According to HSE06, K3Pb2NbS6 (C2/m) has a theoretical least direct gap of 1.36 eV, a theoretical band gap with spin-orbit coupling of 1.26 eV and a theoretical least direct gap with spin-orbit coupling of 1.26 eV.
According to r²SCAN+U+rVV10 shifted to the HSE06 gap, CrP5O15 (Pc, #7) has a refractive index at long wavelengths of 1.73, an electronic permittivity of 3.01, a refractive index at 589 nm of 1.58, a birefringence at long wavelengths of 0.181, a birefringence at 589 nm of 0.355 and an onset of direct absorption at 1 per μm of 1.68 eV.
At the r2SCAN level, Au4SiSb (P-1, #2) shows a theoretical band gap of 0.00 eV.
According to r²SCAN+rVV10 shifted to the HSE06 gap, LaAgTe2 (P2/m, #10) has a theoretical onset above band gap of 0.45 eV, an onset of direct absorption at 10 per μm of 2.40 eV, a direct absorption at 589 nm of 3.6 per μm and an efficiency of an ideal solar cell 0.5 μm thick by direct absorption of 17.9 %.
According to r²SCAN+rVV10, the cubic ScAs(100)/tetragonal WO3(001) interface (remark: this method failed a lab check: work of separation) has a work of separation of 0.940 J/m².
At the r2SCAN level, CaY3Mg4 (P4/mmm, #123) shows a shear modulus of 25.9 GPa, a Young's modulus of 63.8 GPa, a Poisson ratio of 0.23, a density of 2.94 g/cm³, a hydrostatic bulk modulus of 39.5 GPa and a universal anisotropy index of 2.0.
At the HSE06 level, AgNiF3 (Pnma, #62) shows a theoretical band gap of 3.90 eV.
At the Stillinger-Weber (force field) level, Hg4Se3Te (R3m, #160) shows a volume of 29.5 Å³/atom.
According to r2SCAN, Mg2In2Sn (C2/c) has a unscreened plasma energy of free electrons of 6.66 eV, a least unscreened plasma energy over polarisations of 6.38 eV, a lowest plasmon of 11.77 eV, a plasmonic quality −ε1/ε2 at 633 nm of 1.5, a sunlight absorbed by an opaque piece of 19 % and a daylight through a 10 nm film of 24 %.
At the r²SCAN with HSE06 band edges level, Ba vacancy in Ba2HfO4 (I4/mmm) (in the growth that favours it most) shows a formation energy with Fermi level at valence band top (charge +2) of 4.21 eV, a formation energy with Fermi level at valence band top (charge -1) of 4.64 eV and a formation energy with Fermi level at valence band top (charge -2) of 5.71 eV.
At the HSE06 + spin-orbit coupling level, hole carriers in La2ZrO5 (Pnma, #62) shows a Seebeck coefficient at 600 K (doping 1e+18 per cm³) of 758 μV/K, a Seebeck coefficient at 600 K (doping 1e+19 per cm³) of 560 μV/K, a Seebeck coefficient at 600 K (doping 1e+20 per cm³) of 361 μV/K and a Seebeck coefficient at 600 K (doping 1e+21 per cm³) of 164 μV/K.
According to HISS, RuCo2Ga (Fm-3m) has a lowest optical phonon at the zone centre (negative if imaginary) of 150.8 cm⁻¹.
At the r²SCAN+rVV10 level, Na6Bi2O(112) surface (C2/c, #15) shows a work function of 2.73 eV.
At the PBEsol level, a neutral P interstitial (P(i)) in In7NP3As3 (Imm2, #44) (periodic cell with 28 atoms) shows a theoretical gap between filled and empty levels of 0.000 eV.
According to r²SCAN+rVV10, a-Sb–Se (57 at.% Sb and 43 at.% Se) (remark: a learned potential made the glass) has a harmonic heat capacity (500 K) of 0.239 J/(g K) and a harmonic heat capacity (600 K) of 0.239 J/(g K).
According to r2SCAN, Sc5Ag4Al (P4/mmm, #123) has a volume of 19.8 Å³/atom.
At the r2SCAN level, Ni4PdPt (Pmmm, #47) shows a permittivity at 633 nm (ε1) of -16 and a permittivity at 633 nm (ε2) of 22.
At the r2SCAN level, Sc2Mg2Ni3 (R-3m, #166) shows a width of hyperbolic range of 0.00 eV and a mean interband ε2 from 800 to 2500 nm of 36.
At the r2SCAN level, Ca4Pd3Ge (Pmm2, #25) shows a nearest neighbours (Pd–Ge) of 2.53 Å, a nearest neighbours (Pd–Pd) of 2.76 Å and a nearest neighbours (Ca–Pd) of 2.93 Å.
At the HSE06 level, Ge on Al's site in amorphous HfAl2O5 (mean over sites) (remark: this method missed its lab check; a learned potential made the glass) shows a vertical level above valence band (charge 0 to +1) of 1.88 eV, a vertical level below conduction band (charge 0 to +1) of 3.85 eV, a vertical level above valence band (charge 0 to -1) of 5.31 eV, a vertical level below conduction band (charge 0 to -1) of 0.42 eV, a vertical level above valence band (charge -1 to 0) of 1.32 eV and a vertical level below conduction band (charge -1 to 0) of 4.41 eV.
At the r2SCAN level, an isolated Au impurity in Ni3Cu (Pm-3m, #221) (remark: it replaces Ni) shows a heat of solution at saturation of 0.56 eV and a change of volume of 7.8 Å³ per solute atom.
According to r²SCAN+rVV10, a-Sb–S (44 at.% Sb and 56 at.% S) (remark: a learned potential made the glass) has a density of 4.20 g/cm³.
Measurements on KInSe2 (C2/c) find an optical gap of 2.71 eV (at an unstated temperature, from a Tauc plot of absorption, on a film). According to r²SCANh, KInSe2 (C2/c, #15) (lattice parameters and atomic positions from r2SCAN+rVV10) has a theoretical band gap of 2.64 eV.
According to r²SCAN+rVV10, NaLiTlCl3 (P21/m, #11) has an energy above hull of 46 meV/atom, a cohesive energy of 3.29 eV/atom, a density of 3.75 g/cm³ and a formation energy with spin-orbit coupling of -1.752 eV/atom.